Calculated properties

Ba₂GaSnP (space group P2₁/m, #11), hole carriers
functional: r2SCAN with spin–orbit coupling
remark: The undoped crystal's own electrons and holes change the coefficient by 10 μV/K or more up to 10¹⁹ per cm³ at 300 K, up to 10²⁰ at 600 K and up to 10²⁰ at 900 K, and the second set's often at heavier doping and lower temperature too. Those values hang on the gap, and on giving electrons and holes the same relaxation time. r2SCAN usually makes a gap too narrow. HSE06 gives these bands a gap of 0.25 eV
peak thermoelectric power factor per relaxation time at 300 K for a thermopower magnitude of 100 μV/K or more: 5.2 ×10¹⁰ W/(m K² s)
peak thermoelectric power factor per relaxation time at 600 K for a thermopower magnitude of 100 μV/K or more: 12 ×10¹⁰ W/(m K² s)

V12Ge3As (space group Pmmm)
functional: r2SCAN
V 3d PDOS at E_F (states/eV/V atom): 1.55
Ge 4s PDOS at E_F (states/eV/Ge atom): 0.015
Ge 4p PDOS at E_F (states/eV/Ge atom): 0.17
As 4s PDOS at E_F (states/eV/As atom): 0.011
As 4p PDOS at E_F (states/eV/As atom): 0.088

CdCN₂ (cadmium carbodiimide) (space group R-3m, #166), +1.2% [11-20]/[1-100] shear strain
functional: r2SCAN
minimum optical phonon frequency ω_min at the Γ point (imaginary modes negative): 191.7 cm-1
mean high-frequency relative permittivity: 4.143
isotropically averaged refractive index n(λ → ∞): 2.035

glassy Ge₂₈Sb₅Te₂₄Se₄₃
functional: r2SCAN with HSE06's shift
remark: a learned potential made the glass
index of refraction (n) for 1550 nm light: 3.090

VWP₄ (space group Cm, #8)
functional: r2SCAN
magnetic moment on the vanadium atom: 0.44 μB
magnetic moment on the tungsten atom: 0.11 μB

Cs4La3BiS8 (space group R-3m)
functional: r2SCAN+rVV10
hole effective mass in the ab plane: 1.1 mₑ
c-axis hole effective mass: 4.4 mₑ

GdCu₄Ga (space group F-43m, #216)
functional: r2SCAN
mean atomic volume: 14.8 Å3/atom

CuBSe₂ (space group Pna2₁, #33), Cu monovacancy (V_Cu)
functional: r2SCAN with HSE06 band edges
(−/0) charge transition level above the VBM: 0.07 eV
(−/0) charge transition level below the CBM: 2.54 eV

PbAlIO₆ (space group P312, #149), 300 K
functional: r2SCAN
lattice component of thermal conductivity (κ_l): 5.3 W m⁻¹ K⁻¹
isotopically pure κ_ph: 5.3 W m⁻¹ K⁻¹
κ_L at 100 nm grain size: 4.1 W m⁻¹ K⁻¹
lattice thermal diffusivity α_L: 2.4 mm²/s
volumetric heat capacity at constant volume: 2.22 MJ/(m³ K)
anharmonic linewidth/frequency (heat-capacity-weighted, %): 1.2

Ca6La2Mn7CrO24 (space group P-1)
functional: r2SCAN+U
Ca 3d PDOS at E_F (states/eV/Ca atom): 0.003
La 5d PDOS at E_F (states/eV/La atom): 0.004
La 4f PDOS at E_F (states/eV/La atom): 0.002
Mn 3d PDOS at E_F (states/eV/Mn atom): 0.23
Cr 3d PDOS at E_F (states/eV/Cr atom): 0.009
O 2p PDOS at E_F (states/eV/O atom): 0.039

In₂S₃ (indium sulphide) (space group Cm, #8)
functional: HSE06
theoretical band gap: 1.88 eV
measured: In2S3 (β, I41/amd): band gap 2.0 eV

Y₃FeTe (space group P2₁/m, #11)
functional: r2SCAN+rVV10
DOS at E_F: 0.72 per eV per atom

LiCr₂S₄ (space group Fd-3m, #227)
functional: HSE06
theoretical bandgap E_g for a single spin orientation: 2.80 eV

PrAgPb (space group P63mc)
functional: r2SCAN
interband imaginary permittivity ε″ at 0.5 eV: 4.3
interband imaginary permittivity ε″ at 0.75 eV: 17
interband imaginary permittivity ε″ at 1 eV: 23
interband imaginary permittivity ε″ at 1.25 eV: 19
interband imaginary permittivity ε″ at 1.5 eV: 23
interband imaginary permittivity ε″ at 2 eV: 26

SrGaGe (space group P6₃/mmc, #194)
functional: r2SCAN
interband imaginary permittivity ε″ at 3 eV: 16
interband imaginary permittivity ε″ at 5 eV: 7.0

Pd₇As₂Se₂ (space group C2/m, #12)
functional: r2SCAN
width of the photon-energy range with hyperbolic dispersion: 0.00 eV
average interband dielectric loss factor ε″ over the 800–2500 nm band: 39

Ir₂Co₂SiGe (space group P4/nmm, #129), m/n superlattice, m = 2, n = 2
functional: r2SCAN
theoretical band gap: 0.00 eV

SrTiVO5 (space group C2/c)
functional: r2SCAN+U shifted to the HSE06 gap
long-wavelength index of refraction: 2.15
optical permittivity ε_opt: 4.61
optical constant n at 589 nm: 2.35
double refraction at long wavelengths: 0.125
Δn(589 nm): 0.204
lowest photon energy with direct absorption coefficient α_dir ≥ 1 μm⁻¹: 2.13 eV

CaCl₂ (calcium dichloride) (space group P4₂/mnm, #136), (101) surface, 3.5 Å thick film
functional: PBEsol
surface energy σ: 0.35 J m-2

Ba2ScRuO6 (space group Fm-3m)
functional: r2SCAN shifted to the HSE06 gap
direct optical absorption coefficient α at λ = 589 nm: 0.00 per μm
photovoltaic efficiency limit of a 0.5 μm film from direct optical transitions: 7.0 %

V4WRu3 (space group Pmmm)
functional: r2SCAN
remark: metallic, and in good metals electrons carry most of the heat
ratio of bulk modulus to shear modulus: 2.35
longitudinal wave speed c_L: 6.24 km/s
shear wave velocity: 3.25 km/s
v_m: 3.64 km/s
Debye temperature θ_D: 454 K
glass limit of κ_lat: 1.2 W m⁻¹ K⁻¹

Sn3PS4F3 (space group R3)
functional: r2SCAN
elastic constant C11: 12.1 GPa
elastic constant C12: 6.5 GPa
elastic constant C13: 6.3 GPa
elastic constant C33: 37.2 GPa
elastic constant C44: 8.6 GPa
elastic constant C14: -1.0 GPa

PrMg₃ (space group Fm-3m, #225)
functional: r2SCAN
reflectance trough wavelength: 420 nm
dip reflectance: 45 %

Pnnm CrB4(100) on Pnma PdGe(101)
functional: r2SCAN+rVV10
work of separation W_sep: 3.51 J m-2
shortest interfacial contact distance: 2.12 Å
junction contact potential: -0.976 eV

C12H10Cl2HgN2O4 (space group P-1), holes
functional: HSE06 with spin–orbit coupling
max. power factor/τ (T = 300 K): 9.3 ×10¹⁰ W/(m K² s)
max. power factor/τ (T = 600 K): 12 ×10¹⁰ W/(m K² s)
max. power factor/τ (T = 900 K): 13 ×10¹⁰ W/(m K² s)

InAlP₂ (space group P-4m2, #115)
functional: PBEsol
minimum optical phonon frequency ω_min at the Γ point (imaginary modes negative): 59.71 cm-1
mean high-frequency relative permittivity: 9.535
isotropically averaged refractive index n(λ → ∞): 3.088
measured: InAlP2 (alloy, F-43m): refractive index 2.9251 (film, at 1735.21 nm, spectroscopic ellipsometry at 1.735 µm)

Pt₂ZnIn (space group I4/mmm, #139)
functional: r2SCAN+rVV10
bulk modulus: 189 GPa

MgGe2S2Se (space group I4/mmm)
functional: PET-OMAD-S (machine-learned potential)
remark: without LO-TO splitting
maximum zone-center phonon frequency (no LO-TO splitting): 228 cm-1

Ba₆In₂NF (space group Fm-3m, #225)
functional: r2SCAN+rVV10
slope of ln(magnetic moment) vs. ln(volume): 1.17
inverse volume compressibility: 30.8 GPa

PrAgSb₂ (space group P4/nmm, #129)
functional: r2SCAN+rVV10
remark: metallic, and in good metals electrons carry most of the heat
r²SCAN Wiedemann-Franz electronic thermal conductivity κ_el at 300 K: 30 W m⁻¹ K⁻¹
ratio of bulk modulus to shear modulus: 2.02
longitudinal wave speed c_L: 3.86 km/s
shear wave velocity: 2.11 km/s
v_m: 2.35 km/s
Debye temperature θ_D: 237 K
glass limit of κ_lat: 0.52 W m⁻¹ K⁻¹

Sm₂SiO₄Se (space group Pbcm, #57)
functional: r2SCAN
mass-specific isochoric heat capacity at 298 K: 0.320 J/g·K

MoNi2Ru (space group P4/mmm)
functional: BEEF-vdW
minimum optical phonon frequency ω_min at the Γ point (imaginary modes negative): 119.7 cm-1